Simulation summary

## Hg2RhF8 in P-1
HSE06 results
largest absolute integrated magnetization in any Rh atomic sphere: 0.60 Bohr magnetons

## MnGa2I2Br6 in #12
HSE06 results
largest absolute integrated magnetization in any Mn atomic sphere: 4.55 Bohr magnetons

## Lu2Ir2O7 in #227
HSE06 results
largest absolute integrated magnetization in any Ir atomic sphere: 0.51 Bohr magnetons
lab value: ordered moment 0.45 μB (pyrochlore, for Ir, neutron powder diffraction)

## CaFeSn(PO4)3 in #161
HSE06 results
largest absolute integrated magnetization in any Fe atomic sphere: 4.08 Bohr magnetons

## Rb2Ni2PoO6 in #12
HSE06 results
largest absolute integrated magnetization in any Ni atomic sphere: 1.72 Bohr magnetons

## Ce2Ac3UN6 in #12
HSE06 results
largest absolute integrated magnetization in any U atomic sphere: 0.95 Bohr magnetons
largest absolute integrated magnetization in any Ce atomic sphere: 0.89 Bohr magnetons

## Cs2KFeCl6 in #225
HSE06 results
largest absolute integrated magnetization in any Fe atomic sphere: 4.13 Bohr magnetons

## KIn2F8 in #12
HSE06 results
largest absolute integrated magnetization in any F atomic sphere: 0.48 Bohr magnetons

## gammaII-Li2FeSiO4
HSE06 results
largest absolute integrated magnetization in any Fe atomic sphere: 3.34 Bohr magnetons

## Ag2BiV3S6 in #189
HSE06 results
largest absolute integrated magnetization in any V atomic sphere: 1.21 Bohr magnetons
largest absolute integrated magnetization in any S atomic sphere: 0.12 Bohr magnetons

## RbCaFe2Br8 in #2
HSE06 results
largest absolute integrated magnetization in any Fe atomic sphere: 3.91 Bohr magnetons
largest absolute integrated magnetization in any Br atomic sphere: 0.17 Bohr magnetons

## Ni(UO2)2(AsO4)2·12H2O in #2
HSE06 results
largest absolute integrated magnetization in any Ni atomic sphere: 1.75 Bohr magnetons